* monoclinic Tl2InPaS4 (P2/m): r²SCAN+rVV10 shifted to the HSE06 gap theoretical onset energy in excess of the band gap Eg 0.68 eV, direct absorption onset at α = 10 μm⁻¹ 2.09 eV, direct optical absorption coefficient α at λ = 589 nm 10 per μm, limiting efficiency of a 0.5-micrometre-thick solar cell based on the direct absorption spectrum 10.3 %
* tetragonal LiCu2AsSe4 (I-42m): r2SCAN meta-GGA mean net atomic charge of Li from Bader analysis 0.88 e, mean net atomic charge of Cu from Bader analysis 0.44 e, mean net atomic charge of As from Bader analysis 0.61 e, mean net atomic charge of Se from Bader analysis -0.59 e
* tetragonal NaCuTe (P4/nmm), conduction electrons: HSE06 + SOC thermoelectric power at room temperature and a carrier density of 1e+18 cm⁻³ -244 μV/K, thermoelectric power at room temperature and a carrier density of 1e+19 cm⁻³ -90 μV/K, thermoelectric power at room temperature and a carrier density of 1e+20 cm⁻³ -28 μV/K
* β-BeO2H2(001)/tetragonal AgInSe2(101): r²SCAN+rVV10 interfacial work of separation 0.385 J m-2, minimum distance across the interface d_min 2.16 Å, interfacial dipole energy -0.428 eV
* cubic Ru2CoSn (F-43m): DFT (PBEsol) cell volume per atom 14.4 Å3/atom
* tetragonal Ti2RuIr (P4/mmm): r2SCAN meta-GGA nearest-neighbour bond length d(Ti–Ru) 2.66 Å, nearest-neighbour bond length d(Ti–Ir) 2.68 Å
* triclinic ZnMoO4: r2SCAN meta-GGA cell volume per atom 14.4 Å3/atom; vs experiment: volume = 14.27 Å³/atom (diffraction)
* monoclinic BeSe (P2/m): r²SCANh net magnetic moment μ 0.00 μB per atom
* monoclinic Ba6Sc2Al4O15 (P2/c), Sc-on-Al antisite defect, Wyckoff site 4g, x = 0.25, y = 0.25, z = 0.05: r²SCAN with HSE06 band edges (remark: further charges may be stable) charge-state transition level (0/−1) referenced to the VBM 4.75 eV, charge-state transition level (0/−1) under the CBM 0.63 eV, charge-state transition level (−1/−2) referenced to the VBM 5.19 eV
* hexagonal Y3PdAl3Si2 (P-62m): r2SCAN meta-GGA ΔEf -0.86 eV per atom
* orthorhombic BaPbGeO4 (P2_12_12_1): r2SCAN meta-GGA 11 component of the elastic stiffness tensor in Voigt notation 91.7 GPa, 12 component of the elastic stiffness tensor in Voigt notation 33.4 GPa, 13 component of the elastic stiffness tensor in Voigt notation 49.8 GPa, 22 component of the elastic stiffness tensor in Voigt notation 58.0 GPa, 23 component of the elastic stiffness tensor in Voigt notation 38.2 GPa, 33 component of the elastic stiffness tensor in Voigt notation 114 GPa
* CaSrN (R-3m), random alloy: r²SCAN+rVV10 mean nearest-neighbour Ca–N distance 2.43 Å, mean nearest-neighbour Sr–N distance 2.58 Å
* rhombohedral PdCoO2(01-12)/α-W(110): r²SCAN+rVV10 interfacial work of separation 3.81 J m-2, minimum distance across the interface d_min 1.98 Å, contact potential difference V_CPD -0.0176 eV
* MgTi4O8 (P1): r²SCAN+U density-of-states mass of conduction electrons 6.3 mₑ, conduction-band effective DOS at room temperature 4e+20 cm⁻³, E(next same-spin CB) − E(lowest CB) 0.05 eV, energy offset to the CBM of the other spin channel 0.06 eV, effective mass of holes 4.7 mₑ, hole DOS mass mdh 6.1 mₑ
* monoclinic CaTiSe2 (P2/c): r2SCAN meta-GGA cell volume per atom 22.8 Å3/atom
* monoclinic Cu3PSe3S (Cm): r2SCAN meta-GGA highest thickness-shear piezoelectric coupling K² 0.2 %, maximum e31,f 0.10 C/m², max. energy harvesting FoM 0.1 GPa